Simulation summary

DFT (r2SCAN) predicts that MoNbC (Fdd2) has a mean Bader charge (Nb) of 1.11 e, a mean Bader charge (Mo) of 0.63 e and a mean Bader charge (C) of -1.74 e.

DFT (r2SCAN) gives Fe2PaB6 (Immm) a permittivity at 633 nm (ε1) of 5.6 and a permittivity at 633 nm (ε2) of 26.

Experimentally, Ni5La (phase not stated) has a work function of 3.47 eV (1200 to 1450 K, thermionic, at maximum emission current, thermionic emission). DFT (r2SCAN) gives the (10-10) CaCu5-type Ni5La surface (top layer Ni, then 2 Ni) a work function of 4.9 eV.

PET-OMat-S (machine-learned potential) predicts that SnAuCo2 (P4/mmm) (-2% equibiaxial strain in (100)) has a lowest optical phonon at the zone centre (negative if imaginary) of 85.88 cm⁻¹.

r²SCAN+rVV10 gives C12H32O22Yb2 (P-1) a sizes of spin moments (with spin-orbit coupling, Yb) of 0.87 μB and a net spin moment (with spin-orbit coupling) of 0.92 μB per formula unit.

r²SCAN+rVV10 gives amorphous Ta68Zr18Al14 oxide (remark: a learned potential made the glass; this method failed its lab check; its conductivities tend to be low) a Allen-Feldman thermal conductivity (600 K) of 0.882 W/(m K).

DFT (r2SCAN) gives orthorhombic-I HfO2 (Pbca) a hole mass (along c) of 1.9 m_e, a hole mass (along a) of 2.9 m_e and a hole mass (along b) of 11 m_e.

PET-OMAD-S (machine-learned potential) gives Pd5CdSb (P4/mmm) a lowest optical phonon at the zone centre (negative if imaginary) of 93.39 cm⁻¹.

Experimentally, unstrained BaF2 (CaF2 structure, Fm-3m) has a refractive index of 1.474 (at 589 nm). HSE06+BSE predicts that BaF2 (P4/nmm) (uniaxial strain ε = -0.5% along [110]) has a binding energy of the lowest direct exciton of 1.210 eV, an energy of the lowest bright exciton of 7.266 eV and a refractive index at 589 nm with excitons of 1.658.

TM gives ordered Hg0.25Zn0.75Se0.125S0.875 (Pm) (widely separated impurity pair) (remark: doubtful: it includes the strain energy of another functional's geometry) an interaction energy of the pair (negative for attraction) of -0.004 eV.

hybrid DFT (HSE06) predicts that V on Si's site in amorphous SiO2 (mean over sites) (remark: this method failed its lab check; a learned potential made the glass; HSE06 spreads holes too much in silica) has a transition level above valence band (+1/0) of 2.54 eV, a transition level below conduction band (+1/0) of 4.95 eV, a transition level above valence band (0/-1) of 4.80 eV and a transition level below conduction band (0/-1) of 2.69 eV.

DFT (r2SCAN) gives the (101) TiYGe surface (I4/mmm) (top layer a half layer of Ti, then Y) an outer atoms move out from slab middle (Ti) of -0.20 Å.

rev-vdW-DF2 gives Po3TeCl4 (Cm) an electron effective mass of 0.25 m_e.

DFT (r2SCAN) predicts that Sn2Pd2Y (I4/mmm) has a volume of 22 Å³/atom.

hybrid DFT (HSE06) predicts that substitutional potassium on the tin site complexed with a tin vacancy in romarchite (SnO) has a net spin moment (charge -3) of 0 μB.

r²SCAN+rVV10 with HSE06 band edges gives trigonal Te(10-10) covered by tetragonal ScVO4(100) a valence offset (film less substrate) of -3.68 eV and a conduction offset (film less substrate) of 0.0515 eV.

DFT (r2SCAN) gives Ru2TbCP (Cmcm) a colour CIELAB (L*) of 75, a colour CIELAB (a*) of 0.00, a colour CIELAB (b*) of 0.00 and a colour CIELAB (C*) of 0.00.

r²SCAN+rVV10 gives In2FeTeSe3 (P1) a Neel temperature of 21 K, a mean field temperature of 30 K, a Curie Weiss temperature of -52 K, a magnon bandwidth of 5.3 meV, a fastest magnon speed of 4.3 km/s and a slowest magnon speed of 0.88 km/s.

r²SCAN + spin-orbit coupling gives BeK2F4 (Pnma) a valence spin splitting of 0.00 meV, a valence spin splitting coefficient α of 0.00 eV Å, a conduction spin splitting of 0.00 meV and a conduction spin splitting coefficient α of 0.00 eV Å.

OFR2 predicts that Pb substituting for Sn in Mg4Au2Sn (R-3m) (1 in 4) has a density of states within about 0.4 eV of the Fermi level of 0.332 states/eV per atom.

r²SCAN+U gives Ga2CoO4 (P4122) an electrons per atom (filled shells, Co 3d) of 7.2, a band centre from the valence band top (filled shells, Co 3d) of -2.45 eV, an electrons per atom (filled shells, Ga 4s) of 0.5, a band centre from the valence band top (filled shells, Ga 4s) of -6.77 eV, an electrons per atom (filled shells, Ga 4p) of 0.7 and a band centre from the valence band top (filled shells, Ga 4p) of -4.74 eV.

DFT (r2SCAN) gives the (110) Ba2Sb2O7 surface (Imma) (top layer a half layer of O, then O and 2 O, from the bulk band edges) a surface ionization energy of 6.1 eV.

DFT (r2SCAN) predicts that Ca2AgAtO6 (R3) has a states at the Fermi level per eV per atom of its element (Ag 4d) of 0.27, a states at the Fermi level per eV per atom of its element (Ca 3d) of 0.003, a states at the Fermi level per eV per atom of its element (At 6p) of 0.002 and a states at the Fermi level per eV per atom of its element (O 2p) of 0.048.

r²SCAN-L predicts that ZrCuSe2 (P-3m1) has a formation energy of -0.9 eV/atom.

DFT (r2SCAN) gives PtCr3B3 (Cmcm) a bulk modulus of 177 GPa.

r²SCAN+rVV10 with HSE06 band edges gives Cr on Mg's site in MgZnTeSe (R3m) a unpaired electrons (charge +1) of 3, a unpaired electrons (charge 0) of 4 and a unpaired electrons (charge -1) of 5.

hybrid DFT (HSE06) predicts that the (110) surface of NiAl2O4 (P4122) (ending in Al over 2 O, from the bulk band edges) has a surface electron affinity of 1.1 eV.

r²SCAN+rVV10 gives C10H10BiN11 (Cmc21) a nearest neighbours (C–H) of 1.08 Å, a nearest neighbours (N–N) of 1.15 Å, a nearest neighbours (C–N) of 1.34 Å and a nearest neighbours (Bi–N) of 2.31 Å.

DFT (r2SCAN) gives IrSnCaO6 (P-31c) (absolute temperature 300 K) a frequency below which heat is carried in 100 nm grains (50%) of 79 cm-1 and a frequency below which heat is carried in 100 nm grains (90%) of 181 cm-1.

hybrid DFT (HSE06) gives CdSrBaAs2 (Cmc21) (-1% equibiaxial strain in (001)) a lattice constant a of 4.500 Å, a lattice constant b of 17.45 Å, a lattice constant c of 7.732 Å, a density of 5.330 g/cm³, a mean distance to the nearest neighbour of 2.914 Å and a shortest distance from Sr to its first shell of neighbours of 3.065 Å.

r²SCAN+rVV10 predicts that TbCeNa2Se4 (P2/m) has a distance to the next valence band of its spin of 1.52 eV and a distance to the valence top of the other spin of 1.54 eV.

Measurements on TlGaTe2 (I4/mcm) find a hole mass of 0.73 m_e (Hall effect analysis). r²SCAN+rVV10 predicts that TlGaTe2 (I4/mcm) has an electron density of states mass of 0.46 m_e, an effective density of conduction states at 300 K of 7.9e+18 per cm³, a distance to the next conduction band of 0.91 eV, a hole mass of 0.47 m_e, a hole density of states mass of 0.78 m_e and an effective density of valence states at 300 K of 1.7e+19 per cm³.